orthorhombic Ni2Ca3Si2 (Pbcm); r2SCAN; closest Ni–Si contact distance: 2.38 angstrom; closest Ca–Ni contact distance: 2.85 angstrom; closest Ca–Si contact distance: 2.87 angstrom
tetragonal VGeAs (P4/nmm); r2SCAN; lightness in the CIE L*a*b* color space: 77; color coordinate a*: 1; CIELAB b*: 0.00; metric chroma C*ab: 1
cubic perovskite CaRbF3; r²SCAN+rVV10; mean atomic volume: 17.3 Å³ per atom [expt.: volume = 17.56 Å³/atom (diffraction)]
trigonal LiRbTeF6 (P312); PBEsol; me*: 1.28 m_e
BaGa2As2 (P21/c), Ga vacancy, site 4e at 0.44 0.01 0.76; r²SCAN+rVV10 with HSE06 band edges; (-/3-) charge transition level above the VBM: 1.04 eV; (-/3-) charge transition level below the CBM: 0.70 eV
tetragonal Ag2Cs3I7 (I4/mmm); r²SCAN+rVV10; interband contribution to ε2 at 3 eV: 0.67; interband contribution to ε2 at 5 eV: 1.5
monoclinic CdPb2O2Cl2 (110) (C2/m), outermost layer Cl, subsurface PbO, from the bulk band edges; HSE06; conduction band minimum below the vacuum level: 3.63 eV
triclinic Fe17O18 (P-1); HSE06; mean atomic volume: 10.3 Å³ per atom
monoclinic ZnCuNi3La (P2/m); r2SCAN; ωp: 3.17 eV; root-mean-square Fermi velocity: 4.12 ×10⁵ m/s; interconnect figure of merit ρλ: 21.8 ×10⁻¹⁶ Ω m²; lowest Drude plasma frequency: 2.62 eV; maximum plasma energy ħω_p: 3.48 eV; ρλ product along the best axis: 18.2 ×10⁻¹⁶ Ω m²
orthorhombic Fe4CaSrGe4 (Cmmm); HSE06; ΔHf: -0.28 eV per atom
Mg3PtAl3Ge2 (P-62m); r2SCAN; bulk modulus K: 89 GPa
orthorhombic ZrS3 (130) (Cmcm), outermost layer S, subsurface S (out of ZrS), Zr (out of ZrS), S and S; r²SCAN+rVV10; E_surf: 0.41 J/m2
triclinic Zn7S5Te2 (P1), antimony on the sulfur site (site 3 of 5), 1 out of 10; HSE06; calculated largest energy gap near the Fermi level: 1.718 eV; calculated energy gap between occupied and unoccupied states: 0.000 eV
YHfNi2P2 (P63/mmc); r2SCAN; reflectance at a wavelength of 450 nm: 35 %; reflectance at a wavelength of 550 nm: 32 %; reflectance at a wavelength of 633 nm: 48 %; reflectance at a wavelength of 650 nm: 49 %
orthorhombic CdMgSTe (I212121), arsenic on the sulfur site, 1 out of 8; r2SCAN; total magnetic moment per cell: 1 μB; largest single-site spin moment (m_max): 0.418 μB
CdSc2Se4 (Fd-3m), F on Se's site; HSE06; (+/0) charge transition level above the VBM: 1.34 eV; (+/0) charge transition level below the CBM: 0.01 eV
cubic Bi2Pt3Se2 (I213); r²SCAN + spin-orbit coupling (remark: The undoped crystal's own electrons and holes change the coefficient by 10 μV/K or more up to 10²¹ per cm³ at 300 K, up to 10²¹ at 600 K and up to 10²¹ at 900 K, and the second set's often at heavier doping and lower temperature too. Those values, of which some even have their sign reversed, hang on the overlap, and on giving electrons and holes the same relaxation time. r2SCAN can close a real gap. HSE06 gives these bands no gap); S_undoped(300 K) with DOS scattering: 0 μV/K; S_undoped(600 K) with DOS scattering: -4 μV/K; S_undoped(900 K) with DOS scattering: -11 μV/K
monoclinic In2MnI8 (C2/m); r²SCAN+U+rVV10; me* (DOS): 1.1 m_e; effective density of states in the conduction band at room temperature: 2.8e+19 per cm³; energy offset of the next same-spin conduction band: 0.43 eV; valence-band hole effective mass: 1.8 m_e; valence-band density-of-states effective mass: 4.1 m_e; valence band effective density of states Nv at room temperature: 2.1e+20 per cm³
MnFeSi2 (P4/mmm); r2SCAN; real part of the dielectric function at 633 nm: 8.1; imaginary part of the dielectric constant at a wavelength of 633 nm: 11
tetragonal MnCuLaGe2 (I-4m2); PET-OMat-S (machine-learned potential); mean atomic volume: 18.9 Å³ per atom
BaPdNiGa (R3m); HSE06; lowest q = 0 optical phonon frequency ν_opt (minus sign if imaginary): 46.80 cm-1
Ge(001)–ZrNi3 interface; r2SCAN; specific interface energy γi: 0.54 J/m2
trigonal PbPtSbO6 (P312); MACE-MPA-0 (machine-learned potential); shear modulus (VRH average): 38.29 GPa; aggregate Young's modulus Y (VRH): 95.77 GPa; second-order elastic constant C11: 175.7 GPa; second-order elastic constant C12: 78.15 GPa; second-order elastic constant C13: 26.88 GPa; second-order elastic constant C33: 61.88 GPa
monoclinic C4H6O6Zn (P21/c); r²SCAN+rVV10; elastic stiffness constant C44: 29.6 GPa; elastic stiffness constant C55: 16.0 GPa; elastic stiffness constant C66: 11.8 GPa; elastic stiffness constant C15: -3.4 GPa; elastic stiffness constant C25: -3.5 GPa; elastic stiffness constant C35: -34.1 GPa